Simulation summary

1. L12 CrPt3: BLYP mean density of states in a window of roughly ±0.4 eV centred on EF 1.151 states/eV per atom, spin polarisation in the vicinity of the Fermi level 55.83 %, largest single-site spin moment (m_max) 2.891 μB [lab value: ordered moment = 2.22 μB (for Cr, 300 K, ordered alloy)]
2. UAsS (P4/nmm, tetragonal): LDA mean density of states in a window of roughly ±0.4 eV centred on EF 1.720 states/eV per atom, spin polarisation in the vicinity of the Fermi level 63.58 %, largest single-site spin moment (m_max) 1.798 μB [lab value: ordered moment = 1.24 μB (for U, by neutron scattering)]